{"compound": "rhombohedral molybdenum disulfide", "method": "r2SCAN+rVV10", "mh* (ab plane) [mₑ]": 0.70, "hole effective mass along [001] [mₑ]": 0.87, "observed": "MoS2 (2H, P63/mmc): hole mass = 0.8 m_e (in the basal plane, 20 K, ARPES)"}
{"compound": "hexagonal SnZn2Ba2Si", "space_group": "P-6m2, #187", "method": "HSE", "calculated band gap Eg [eV]": 0.00}
{"compound": "In3AsS3", "space_group": "Cm", "system": "(010) surface, 4.0 Å film", "method": "r2SCAN+rVV10", "surface IP [eV]": 6.02}
{"compound": "MgZnS2", "space_group": "Cm", "system": "electrons", "method": "r2SCAN+SOC", "maximum power factor per unit relaxation time (PF/τ) for Seebeck magnitudes ≥ 100 μV/K at 900 K [×10¹⁰ W/(m K² s)]": 10}
{"compound": "monoclinic SiTeCl", "space_group": "C2/m, #12", "method": "r2SCAN+rVV10", "E_hull [meV atom⁻¹]": 43, "atomisation energy per atom [eV atom⁻¹]": 3.51, "crystal density [g/cm^3]": 3.44, "formation enthalpy with spin-orbit coupling [eV atom⁻¹]": -0.632}
{"compound": "tetragonal Al2CuIr2MnZr2", "space_group": "P-4m2, #115", "method": "r²SCAN", "dNN(Cu–Al) [Å]": 2.72, "dNN(Ir–Al) [Å]": 2.72, "dNN(Zr–Ir) [Å]": 2.72, "dNN(Zr–Mn) [Å]": 2.75}
{"compound": "TlCr(SO4)2", "space_group": "C2/m", "method": "r2SCAN+U", "remark": "the magnetic order is undecided", "magnetization [T]": 0.21}
{"compound": "trigonal RhNiTlCl6", "space_group": "P312, #149", "method": "r2SCAN+U+rVV10", "heat of formation [eV atom⁻¹]": -0.96}
{"compound": "triclinic Ta2Hf6BaSb4S24", "space_group": "P-1, #2", "method": "a learned potential, on slabs that it relaxed and DFT didn't", "area-weighted surface energy of the Wulff shape (MLIP-relaxed slabs, no DFT relaxation) [J m-2]": 0.32, "relative area of the predominant {hkl} family on the equilibrium crystal shape (ECS), from MLIP-optimized slabs without DFT reoptimization [%]": 47, "equilibrium morphology flatness from MLFF-optimised slabs without DFT re-optimisation": 1.84, "equilibrium crystal shape (ECS) elongation from MLFF-relaxed slabs without DFT relaxation": 2.02, "Wulff shape sphericity (MLIP-relaxed slabs, no DFT relaxation)": 0.75}
{"compound": "Ba2Ca2Au4As3P", "space_group": "Cm", "system": "at 2 GPa", "method": "r²SCAN", "lowest Γ-point phonon frequency excluding acoustic modes (imaginary reported as negative) [cm-1]": 51.77}
{"compound": "tetragonal MoPaErO6", "space_group": "P4_2nm, #102", "method": "r²SCAN", "remark": "4f levels left out", "E_hull [meV atom⁻¹]": 188, "crystal density [g/cm^3]": 7.94, "non-4f contribution to the total magnetic moment [μB per formula unit]": 2}
{"compound": "rhombohedral PbCaAgLiBr6", "space_group": "R3, #146", "method": "GGA-PBEsol", "electron effective mass m* [mₑ]": 0.79}
{"compound": "tetragonal Rh2Fe4Y3Ge2Si4", "space_group": "I4/mmm, #139", "method": "r²SCAN", "remark": "the magnetic order is undecided", "magnetization M [μ_B/atom]": 0.70}
{"compound": "orthorhombic ordered SrSn0.5Si0.5", "space_group": "Amm2, #38", "method": "r²SCAN", "stiffness coefficient c44 [GPa]": 24.0, "stiffness coefficient c55 [GPa]": 25.2, "stiffness coefficient c66 [GPa]": 39.9}
{"compound": "triclinic Sn4SrTe6", "space_group": "P1, #1", "method": "r2SCAN+rVV10", "Sn 5s orbital occupancy per atom": 1.8, "occupied Sn 5s band centre relative to the VBM [eV]": -6.60, "Sn 5p orbital occupancy per atom": 2.1, "Te 5s orbital occupancy per atom": 1.8, "occupied Te 5s band centre relative to the VBM [eV]": -11.16, "Te 5p orbital occupancy per atom": 4.4}
{"compound": "NdSe (100) (Fm-3m)/Pb2O3 (10-1) (P2_1/c)", "method": "r2SCAN+rVV10", "remark": "this method failed a lab check: work of separation", "interface separation energy [J m-2]": 3.80}
{"compound": "hexagonal Hf3Y", "space_group": "P6_3/mmc, #194", "method": "r²SCAN", "partial DOS of Y 4d states at EF per eV and Y atom": 0.41, "partial DOS of Hf 5d states at EF per eV and Hf atom": 0.74}
{"compound": "tetragonal CdRb2GeS4", "space_group": "I-4, #82", "method": "r²SCAN", "lowest Γ-point phonon frequency excluding acoustic modes (imaginary reported as negative) [cm-1]": 46.65, "average ε∞": 4.203, "static refractive index n(0) averaged over directions": 2.050, "birefringence n∥ − n⊥ relative to the optic axis": -0.100}
{"compound": "orthorhombic TbSeO3Cl", "space_group": "Pnma, #62", "system": "at 300 K", "method": "r²SCAN", "percentage ratio of third-order to harmonic forces under classical thermal sampling": 16, "% of heat-carrying phonon scattering from 4ph processes": 23, "percentage of lattice thermal conductivity from wave-like tunnelling": 12}
{"compound": "cubic InRhSr6Ba2", "space_group": "Fm-3m, #225", "method": "r²SCAN", "calculated band gap Eg [eV]": 0.00}
{"compound": "rhombohedral Pb7S3SeTe3", "space_group": "R3m, #160", "system": "-3% biaxial strain in the (10-10) plane", "method": "r²SCAN", "ΔE vs. the undeformed cell [meV atom⁻¹]": 14.47, "mean biaxial stress (tension positive) [GPa]": -2.575}
{"compound": "(11-23) rhombohedral RbSbTe2 surface", "space_group": "R-3m, #166", "method": "r2SCAN+rVV10", "surface energy [J m-2]": 0.31}
{"compound": "paracelsian-type Ga2SrSi2O8", "system": "at 300 K", "method": "r²SCAN", "median free path of the heat carriers [nm]": 36, "v_median of heat-carrying phonons [km s⁻¹]": 2.7, "median lifetime of heat-carrying phonons [ps]": 13}
{"compound": "rhombohedral BiSr2I", "space_group": "R-3m, #166", "method": "r2SCAN+rVV10", "E_hull [meV atom⁻¹]": 14, "atomisation energy per atom [eV atom⁻¹]": 3.44, "crystal density [g/cm^3]": 5.27, "formation enthalpy with spin-orbit coupling [eV atom⁻¹]": -1.450}